## trigonal calcium magnesium nitride (CaMg2N2) (P-3m1, #164)
r²SCAN, harmonic results
first phonon band gap edge ratio from r2SCAN (upper/lower, 1 when there is no gap): 1
DFT-r2SCAN zero point energy: 65.2 meV per atom
r²SCAN-calculated S_vib at 298 K: 86.0 J/(mol K)
C_v (r2SCAN, harmonic, T = 298 K): 97.0 J/(mol K)

## B2 HgLu
DFT-PBEsol results
linear CTE α_avg (300 K): 13.12 ×10⁻⁶ K⁻¹
average Grüneisen parameter at 300 K: 1.788
isobaric heat capacity at 300 K: 51.38 J/(mol K)
entropy at 298.15 K: 106.22 J/(mol K)

## hexagonal Rh3GdB2 (P6/mmm, #191)
a learned potential, quasi-harmonic to first order, at constant pressure, on a structure that the potential relaxed and DFT didn't results
C_p at 300 K (MLIP): 132.0 J/(mol K)

## alpha-Rh2As
PBEsol, quasi-harmonic to first order, at constant pressure, with the electrons' part, if any results
molar heat capacity C_p at 300 K using the PBEsol functional: 71.4 J/(mol K)

## hexagonal DyHS (P-6m2, #187)
self-consistent phonons (a learned potential corrected by PBEsol, on DFT's structure as the potential relaxed it when warm) results
onset temperature of dynamic stability by SCPH using a PBEsol-corrected machine-learning potential: 0.0 K
static frequency of the softest cell-doubling phonon at 300 K (SCPH, PBEsol-corrected potential): 94 cm-1
lowest optical phonon frequency at Γ in the static limit at 300 K from SCPH with a PBEsol-corrected interatomic potential: 237 cm-1
static frequency of the lowest zone-center optical phonon, if polar, at 300 K (SCPH, PBEsol-corrected potential): 237 cm-1
lowest static phonon frequency in the superlattice at 300 K (SCPH, PBEsol-corrected potential): 46 cm-1
phonon entropy S_ph (300 K, SCPH, PBEsol-corrected machine-learning force field): 61.8 J/(mol K)

## hexagonal CuPtLa (P6_3/mmc, #194)
r²SCAN, harmonic results
first phonon band gap edge ratio from r2SCAN (upper/lower, 1 when there is no gap): 1.28
DFT-r2SCAN zero point energy: 19.1 meV per atom
r²SCAN-calculated S_vib at 298 K: 137.4 J/(mol K)

## tetragonal B2SbP (P-4m2, #115)
DFT-PBEsol results
linear CTE α_avg (300 K): 3.972 ×10⁻⁶ K⁻¹
average Grüneisen parameter at 300 K: 0.807
isobaric heat capacity at 300 K: 68.24 J/(mol K)
entropy at 298.15 K: 62.04 J/(mol K)

## orthorhombic Si2P2O (Cmc2_1, #36)
DFT-PBEsol results
lowest Γ-point phonon frequency excluding acoustic modes (imaginary reported as negative): 95.23 cm-1
average electronic part of the relative permittivity: 7.976
linear CTE α_avg (300 K): 4.052 ×10⁻⁶ K⁻¹
average Grüneisen parameter at 300 K: 0.196
isobaric heat capacity at 300 K: 94.95 J/(mol K)
entropy at 298.15 K: 96.10 J/(mol K)

## monoclinic V3Ni3S8 (Cm, #8), double counting: fixed, kelvin: 600
PBEsol+DMFT at 600 K with a fixed double counting results
smaller of the magnetic-ion shares of the valence and conduction band edge states in DMFT, taken as 0 when no gap exists or a wide band sets it: 0.0 %
electronic heat capacity coefficient by DMFT: 50 mJ/(mol K²)

## triclinic Ca4Na3KB4O12 (P1, #1)
a learned potential, harmonic, at constant volume, on a structure that the potential relaxed and DFT didn't results
MLIP harmonic C_V(298 K): 415 J/(mol K)

## cubic Nb3Zr (Fm-3m, #225)
PBEsol with the coupling to phonons results
Sommerfeld constant γ: 60.13 mJ/(mol K²)
experiment: Nb0.75Zr0.25 (alloy, bcc, Im-3m): Sommerfeld coefficient = 8.9 mJ/(mol K²)

## orthorhombic copper silver sulfide (AgCuS) (Cmcm, #63), element: Cu
PET-OMAD, harmonic (on a structure that the potential relaxed and DFT didn't) results
ω_upper/ω_lower of the lowest phonon gap (MLIP, 1 if none): 1.26
zero-point vibrational energy (ZPVE) from a machine-learning interatomic potential: 30.3 meV per atom
vibrational contribution to the entropy at T = 298 K (ML potential): 116.1 J/(mol K)
MLIP harmonic C_V(298 K): 69.6 J/(mol K)
average vibrational frequency of Cu from a machine-learning potential: 135 cm-1
rms displacement of Cu along one axis at 298 K from a machine-learned potential: 0.129 Å

## NaCl-type potassium iodide (KI)
DFT (LDA) results
linear CTE α_avg (300 K): 33.35 ×10⁻⁶ K⁻¹
average Grüneisen parameter at 300 K: 1.571
isobaric heat capacity at 300 K: 51.42 J/(mol K)
entropy at 298.15 K: 101.48 J/(mol K)
experiment: linear thermal expansion coefficient = 40.3 10⁻⁶/K (300 K), Grüneisen parameter = 1.63 (298.15 K, thermodynamic), heat capacity = 52.93 J/(mol K) (298 K), standard entropy = 106.34 J/(mol K) (B1, 298 K)

## rhombohedral BiTl3Te3 (R3c, #161)
a learned potential, quasi-harmonic to first order, at constant pressure, on a structure that the potential relaxed and DFT didn't results
C_p at 300 K (MLIP): 177.1 J/(mol K)

## TmRh2P2 (P-3m1)
PBEsol, quasi-harmonic to first order, at constant pressure, with the electrons' part, if any results
molar heat capacity C_p at 300 K using the PBEsol functional: 115.0 J/(mol K)

## AcAu2Si2 (I4/mmm), element: Au
PBEsol, harmonic, at constant volume results
constant-volume heat capacity at 298 K (PBEsol, harmonic approximation): 117.5 J/(mol K)